Platinum
Ionization energy: 864 kJ/mol

Neodymium
Ionization energy: 533 kJ/mol

Tellurium
Ionization energy: 869 kJ/mol

Carbon
Ionization energy: 1086 kJ/mol